Crystal & Symmetry & Case & experiment & Theory & Result \\
\hline
Sc4SbTe2Se & #10 & - & - & r2SCAN & intensity reflection coefficient at 450 nm 30 %; intensity reflection coefficient at 550 nm 30 %; intensity reflection coefficient at 633 nm 31 %; intensity reflection coefficient at 650 nm 31 % \\
Ce3AgGeS7 & #173 & - & - & r2SCAN & per-atom electron population of the occupied Ag(4d) states 9.7; VBM-referenced center of mass of the occupied Ag 4d partial DOS -4.76 eV; per-atom electron population of the occupied Ce(5d) states 1.7; per-atom electron population of the occupied Ce(4f) states 1.2; VBM-referenced center of mass of the occupied Ce 4f partial DOS -0.24 eV; per-atom electron population of the occupied Ge(4s) states 1.2 \\
La2Fe2O3S2 & #139 & under uniaxial strain of -1.2% in the [110] direction & unstrained La2Fe2O3S2 (I4/mmm): a = 4.04, c = 17.88 Å (powder, 295 K, combined X-ray and neutron Rietveld refinement) & r2SCAN & lattice constant a 4.008 angstrom; lattice constant c 18.08 angstrom; D_calc 5.737 g/cm³; mean nearest-neighbour (NN) spacing 2.297 angstrom; minimum distance from O to its nearest neighbors 2.004 angstrom; d_max from O to its first coordination shell 2.363 angstrom \\
Sc6Sb2TeSe3 & #12 & - & - & r2SCAN & imaginary part of the interband dielectric function at 3 eV 8.9; imaginary part of the interband dielectric function at 5 eV 7.6 \\
barium gadolinium tantalate & #225 & - & - & r2SCAN & maximum oxygen nuclear quadrupole resonance (NQR) frequency 0.209 MHz \\
(110) Cs3In2AlTe6 surface & #140 & - & - & r2SCAN+rVV10 & surface energy per unit area 0.26 J/m² \\
NaFe3(SO4)2(OH)6 & #5 & neutral vacant S site, S-rich conditions & - & r2SCAN+U & formation enthalpy 8.80 eV \\
MgAs2O6 & P-31m & - & - & r2SCAN & band gap pressure coefficient 44.9 meV/GPa; calculated hydrostatic deformation potential of the gap (dE_g/dlnV) -6.28 eV; calculated rate of change of the minimum vertical gap with the natural logarithm of volume -5.37 eV; modulus of hydrostatic compression 140 GPa \\
Cu2ZnSiS4 & Pc & -1.5% uniaxial strain along [100] & unstrained Cu2ZnSiS4 (orthorhombic, wurtzite-derived, Pmn21): band gap 3.04 eV & PBEsol & calculated band gap 1.75 eV \\
6H-zinc sulfide & - & - & band gap 3.84 eV (6H) & r2SCANh & calculated band gap 3.42 eV \\
Sc6Rh5Cu & #71 & - & - & r2SCAN & wavelength of the dip in reflectivity 420 nm; reflectance at the dip 29 % \\
CoTeBr & #8 & neutral vacant Co site, calculated in a cell of 36 atoms & - & GW (G₀W₀@r2SCAN) & calculated width of the largest electronic gap close to E_F 0.690 eV; calculated gap between the highest occupied and lowest unoccupied levels 0.690 eV \\